crystal, symmetry, case, functional, remark, result, experiment
tetragonal ordered In0.5Ga0.5Te, "I4cm, no. 108", -, PBEsol0, doubtful: it includes the strain energy of another functional's geometry, E − E(I222) -48.31 meV/atom, -
hexagonal ScNbN2, "P63/mmc, no. 194", -, r2SCAN, -, net spin moment 0.00 μ_B/atom, -
alpha-CoV2O6, C2/m, -, r2SCAN+U, -, mean combined spin moment of each Co atom and the polarization it induces 3 μ_B, -
triclinic C34H44, "P-1, no. 2", pressurized to 4.5 GPa, GW (G0W0@r2SCAN), -, computed bandgap energy 2.73 eV, -
4H-silicon carbide, "P63mc, no. 186", B–Ga defect pair (B_Si–Ga_Si), HSE06, -, spin magnetic moment in the 0 charge state 0 μ_B; spin magnetic moment in the -1 charge state 1 μ_B; spin magnetic moment in the -2 charge state 0 μ_B, -
cubic CaIn3, "Fm-3m, no. 225", -, PET-OMAD-S (machine-learned potential), -, lowest Γ-point phonon frequency excluding acoustic modes (imaginary reported as negative) 80.83 cm⁻¹, -
rhombohedral Ba3GdTiS6, "R-3c, no. 167", -, r2SCAN+rVV10 shifted to the HSE06 gap, -, computed absorption onset relative to the band gap 0.12 eV; photon energy hν at the 10 per micron onset of direct absorption 2.81 eV; direct optical absorption coefficient α at λ = 589 nm 0.00 per μm; theoretical maximum power conversion efficiency of a 0.5 μm thick solar cell from direct absorption 15.8 %, -
triclinic Ca10N4Se3S, "P1, no. 1", -, PBEsol, doubtful, static relative permittivity 17.6, -
monoclinic CsAuSiSe3, "C2/m, no. 12", -, r2SCAN+rVV10 shifted to the HSE06 gap, -, computed absorption onset relative to the band gap 0.86 eV; photon energy hν at the 10 per micron onset of direct absorption 3.76 eV; direct optical absorption coefficient α at λ = 589 nm 0.00 per μm; theoretical maximum power conversion efficiency of a 0.5 μm thick solar cell from direct absorption 3.8 %, -
trigonal MgBe2P2, "P-3m1, no. 164", -, r2SCAN, -, principal EFG component Vzz at the Mg site -0.133 ×10²¹ V/m²; EFG asymmetry (Mg) 0.00; magnitude of the Mg quadrupole coupling constant 0.638 MHz; Mg NQR frequency ν_NQR (highest line) 0.191 MHz; principal EFG component Vzz at the Be site 0.078 ×10²¹ V/m²; EFG asymmetry (Be) 0.00, -
tetragonal MgHfBi, "P4/nmm, no. 129", "(100) face, d_slab = 8.7 Å", HISS+SOC, -, work function Φ 3.92 eV, -
SnSiP3, Pnma, -, r2SCAN, -, average net Bader charge per Sn atom 0.98 e; average net Bader charge per Si atom 1.97 e; average net Bader charge per P atom -0.98 e, -
Nb3In/ZnTe(001) stack, -, -, r2SCAN, -, interfacial energy 0.53 J/m^2, -
rock-salt magnesium oxide, "Fm-3m, no. 225", "interstitial Ga diffusion, charge state +3", r2SCAN, -, 3D migration energy barrier Em 0.74 eV, -
monoclinic K2ZrRe2N6, "C2/m, no. 12", -, r2SCAN shifted to the HSE06 gap, -, static refractive index n(0) 2.52; clamped-ion dielectric permittivity ε(∞) 6.33; RI at 589 nm 2.84; long-wavelength birefringence 0.411; optical anisotropy Δn (589 nm) 0.449; photon energy hν at the 1 per micron onset of direct absorption 2.28 eV, -
tetragonal Cs2SrF4, "I4/mmm, no. 139", -, r2SCAN, -, formation energy per atom -3.45 eV/atom, -
Cu2FeGeTe4, I-42m, -, HSE06, -, computed bandgap energy 0.63 eV, -
tetragonal VNbMoMn, "P42/mmc, no. 131", -, SevenNet-l3i5 (machine-learned potential), -, formation energy per atom -0.03 eV/atom, -
orthorhombic Sr2Ru4Si2AsP, "Amm2, no. 38", -1% uniaxial deformation along [010], r2SCAN, -, volume 18.3 Å³ per atom, -
P-4m2 AlInAs2(100) [zincblende (110)] on I-42d CuInSe2(110), -, -, r2SCAN+rVV10, not checked against measurements, Ev(AlInAs2) - Ev(CuInSe2) -0.18 eV; Ec(AlInAs2) - Ec(CuInSe2) 0.94 eV, -
orthorhombic ordered Sr0.75Ba0.25S, "Cmmm, no. 65", -, r2SCAN, doubtful, average electron effective mass 0.43 mₑ, -
Cs2CaHgCl6, Fm-3m, -, r2SCAN+rVV10, -, average electron effective mass 0.49 mₑ, -
trigonal molybdenum sulfide selenide, "P-3m1, no. 164", -, r2SCAN+rVV10, -, computed bandgap energy 0.83 eV, "MoSeS (P3m1): optical gap 1.78 eV (film, 1 layer, 0 K, photoluminescence of the neutral exciton)"
LiPrGe, P-62m, electrons, HSE06, -, thermopower S with 1e+18 carriers/cm³ at 300 K -34 μV K⁻¹; thermopower S with 1e+20 carriers/cm³ at 300 K -40 μV K⁻¹, -